Simulation summary

Calculations on copper(II) telluride (space group P-3m1, no. 164) with RPBE (remark: on (0001)) yield a potential of zero charge (RPBE) of 0.21 V and a double-layer capacitance (RPBE) of 12.7 μF/cm². Calculations on Ce4Pa3UN8 (space group R-3m, no. 166) with r²SCAN yield a cell volume per atom of 16 Å³ per atom. With r²SCAN, we obtain for Sc4Ir3Zn (space group R-3m, no. 166) (remark: metallic, and in good metals electrons carry most of the heat) a B/G of 2.41, a vl of 4.81 km/s, a shear wave velocity of 2.49 km/s, an average sound velocity of 2.78 km/s, a Debye temperature TD of 323 K and a κL,min of 0.83 W m-1 K-1. Calculations on BaLa2TiO5 (space group Immm, no. 71) with r2SCAN+U yield a DOS(EF) of 0.031 per eV per atom. With r2SCAN+rVV10 with HSE06 band edges, we obtain for the hexagonal GaS (0001)/hexagonal ZnO (10-10) heterointerface a valence band step from ZnO to GaS of 0.667 eV and a conduction band step from ZnO to GaS of 0.423 eV. With r²SCAN, we obtain for CaSn5 (space group Immm, no. 71) an energy width ΔE of the hyperbolic window of 0.00 eV and an avg. Im ε_inter for λ from 800 to 2500 nm of 65. With r2SCAN+U+rVV10, we obtain for Ti2IBrCl2 (space group Pmn2_1, no. 31) an E_hull of 23 meV/atom, a ρ of 3.68 g/cm³ and a formation energy with SOC of -1.533 eV atom⁻¹. With GGA-PBEsol, we obtain for Sr2Nb5O9 (space group P4/mmm, no. 123) an E_f of -2.6 eV atom⁻¹. With r2SCAN+U, we obtain for the (010) surface of monoclinic WO2 (space group P21/c) (ending in O over O and W) a sphere-integrated magnetisation of the outermost tungsten atoms of 0.62 μB. With r2SCAN+rVV10, we obtain for the (101) surface of AuSb2F12 (space group P-1) (ending in 2 F over F) a computed surface bandgap Eg of 1.61 eV. With r²SCAN, we obtain for Ca2SiN2 (space group Cmce) an absorption cross section per unit volume of a small sphere in water from 400 to 700 nm of 4.3 μm²/μm³ and an absorption cross section per unit volume of a small sphere in water from 700 to 1350 nm of 13 μm²/μm³. Calculations on Mo2MnB2 (space group P4/mbm, no. 127) with r²SCAN yield an incompressibility of 276 GPa. Calculations on BaNi4Si12 (space group Im-3, no. 204) with r²SCAN yield an absorption cross section per unit volume of a small sphere in water from 400 to 700 nm of 11 μm²/μm³ and an absorption cross section per unit volume of a small sphere in water from 700 to 1350 nm of 4.4 μm²/μm³. Calculations on amorphous Nb54Hf46 oxide with r2SCAN+rVV10 (remark: a learned potential made the glass) yield a mean Z*_Hf of 5.24 e, a mean Z*_Nb of 5.86 e and a mean Z*_O of -2.45 e. With HSE06 + SOC, we obtain for CdTe/MgS0.0625Te0.9375 on CdTe(110) a conduction band step from CdTe to MgS0.0625Te0.9375 of 0.797 eV, a valence band step from MgS0.0625Te0.9375 to CdTe of 0.648 eV, a computed bandgap of CdTe of 1.266 eV and a computed bandgap of MgS0.0625Te0.9375 of 2.711 eV. Calculations on a Se-on-W antisite in 3R-tungsten diselenide (space group R3m, no. 160) (in the growth that favours it most) with r2SCAN+rVV10 with HSE06 band edges yield a formation energy at the VBM for charge state +2 of 3.55 eV, a formation energy at the VBM for charge state +1 of 2.88 eV, a formation energy at the VBM for charge state 0 of 2.92 eV, a formation energy at the VBM for charge state -1 of 3.66 eV, a formation energy at the VBM for charge state -2 of 4.92 eV and a formation energy at the VBM for charge state -3 of 6.99 eV. With r²SCAN, we obtain for CeGeOSe2 (space group P2_1/m, no. 11) a net magnetization of 0.1 μB per atom. With GGA-PBEsol, we obtain for Al3NAs2 (space group I-4m2) (-1.5% uniaxial strain along [110]) an energy relative to the unstrained structure of 1.417 meV/atom and an axial stress under uniaxial loading (tensile positive) of -1.665 GPa. Calculations on GdLuO3 (space group P-3m1, no. 164) (2 + 2 superlattice) with r²SCAN yield an E_f of -3.8 eV atom⁻¹. Calculations on SiH2S (space group Pmmn, no. 59) with r2SCAN+rVV10 yield an electron effective mass along [001] of 0.36 m₀, an electron effective mass along a of 0.83 m₀ and an effective mass of electrons along the crystallographic b axis of 1.7 m₀. With r²SCAN, we obtain for Ba3Sr2Si2N6 (space group C2/c, no. 15) a Fröhlich α (electrons) of 1.75, a polaronic binding energy of a conduction electron of 79 meV, an electron polaron mass of 0.73 m₀, a hole polaron coupling constant (Froehlich alpha) of 3.64, a binding energy of the hole polaron of 168 meV and an average longitudinal optical (LO) phonon energy of 44 meV. With r2SCAN + SOC, we obtain for electrons as charge carriers in CdSbP (space group C2, no. 5) (remark: The undoped crystal's own electrons and holes change the coefficient by 10 μV/K or more up to 10¹⁸ per cm³ at 600 K and up to 10¹⁹ at 900 K, and the second set's often at heavier doping and lower temperature too. Those values hang on the gap, and on giving electrons and holes the same relaxation time. r2SCAN usually makes a gap too narrow. HSE06 gives these bands a gap of 0.69 eV) a peak relaxation-time-normalized power factor at 300 K with S at least 100 μV K⁻¹ in absolute value of 3.7 ×10¹⁰ W/(m K² s) and a peak relaxation-time-normalized power factor at 600 K with S at least 100 μV K⁻¹ in absolute value of 15 ×10¹⁰ W/(m K² s). Calculations on a (110) slab of zinc metavanadate (space group Amm2, no. 38) (3.7 Å film) with GGA-PBEsol yield a mean nearest-neighbour distance of 1.694 Å, a separation of the film's two opposite outermost atomic planes of 2.349 Å and a smallest interatomic separation of 1.588 Å. With r2SCAN+rVV10, we obtain for Cu3AsP (space group Cmcm) a ρ of 6.31 g/cm³, an E_hull (compound itself excluded from the hull) of 60 meV/atom, a cohesive energy Ec of 3.81 eV atom⁻¹ and a D(EF) of 0.42 per eV per atom. Calculations on Na at the Ge position in A15 niobium-germanium (1 in 8) with r²SCAN yield a lattice constant a of 5.169 Å, a ⟨d⟩ from the doped site to its 12 NNs of 2.985 Å and a relative change in volume per atom of 1.287 %. With r²SCAN, we obtain for Mg2HfPd2 (space group Cmmm, no. 65) an EFG tensor eigenvalue Vzz for Mg of -0.34 ×10²¹ V/m², a η of the EFG at Mg of 0.91, a magnitude of e²qQ/h at the Mg site of 1.62 MHz, a highest ν_NQR(Mg) of 0.435 MHz, an EFG tensor eigenvalue Vzz for Hf of 4.84 ×10²¹ V/m² and a η of the EFG at Hf of 0.25. Calculations on Ce2NBi (space group P4/nmm) with r²SCAN yield a net magnetization of 0.5 μB per atom. Calculations on non-crystalline Se-Ge-Sb (38 at.% Ge and 23 at.% Sb, balance Se) with r2SCAN+rVV10 (remark: a learned potential made the glass) yield a mass density of 5.08 g/cm³. With r2SCAN+rVV10, we obtain for Pb3Sn2GeTe6 (space group C2/m) a Ge–Te nearest-neighbor distance of 3.03 Å, a Sn–Te nearest-neighbor distance of 3.13 Å and a Pb–Te nearest-neighbor distance of 3.21 Å. Calculations on ε-triiron nitride (spins 90° spiral) with GGA-PBEsol yield a net magnetization of 0.0 μB per atom. Experimentally, Fe3N (P6322) has a saturation moment per atom of 1.5 μB (spontaneous magnetisation). With r²SCAN, we obtain for NiRh6Zn (space group C2/m) a net magnetization of 0.2 μB per atom. Calculations on CuFeI2Cl2 (space group P1, no. 1) with r2SCAN+U+rVV10 yield an E_f of -0.6 eV atom⁻¹.